Simulation summary

Crystal, Space group, System, experimental value, Theory, Remark, Result
cesium lithium aluminum fluoride (Cs2LiAlF6), P-3m1, -, -, DSH, -, theoretical minimum direct band gap 13.40 eV
CsAu2F7, C2/c, -, -, HSE, -, theoretical minimum direct band gap 4.234 eV
Sn3GeSi6, R3m, shear strain of +1.12% between the [0001] and [11-20] directions, -, HSEsol, -, theoretical minimum direct band gap 0.485 eV; E_strained − E_unstrained 0.425 meV/atom; shear stress σs 0.508 GPa
potassium niobium oxide (KNbO3), Pm-3m, -, -, WC, -, theoretical minimum direct band gap 2.194 eV
barium yttrium niobium oxide (Ba2YNbO6), Fm-3m, +0.8% (001) biaxial strain, "unstrained Ba2YNbO6 (Fm-3m): band gap 3.8 eV (powder, diffuse reflectance)", HSE06@PBE, -, theoretical minimum direct band gap 4.821 eV
zinc tantalum niobium oxide (Zn4TaNbO9), P3c1, -, -, TASK, -, theoretical minimum direct band gap 3.947 eV
ilmenite-type MnGeO3, R-3, -1% biaxial strain in the (0001) plane, -, r2SCAN+rVV10, -, theoretical minimum direct band gap 2.226 eV
CsIF6, R-3m, -, -, HSE, doubtful: two programs disagree under PBEsol, theoretical minimum direct band gap 5.348 eV; median of the optical transition energies 10.28 eV
cesium scandium sulfide (CsScS2), P63/mmc, -, -, PBEsol+SOC, -, theoretical minimum direct band gap 2.395 eV
Al2BAs3, I-4m2, -, -, SCAN+rVV10, -, theoretical minimum direct band gap 1.151 eV
BiAs2PSe2Te4, Pm, -, -, rev-vdW-DF2, doubtful: the gap is so narrow that the bands may be crossed or inverted, theoretical minimum direct band gap 0.132 eV
Ba2LuPO6, Fm-3m, -, -, DD-r2SCANH, -, theoretical minimum direct band gap 7.238 eV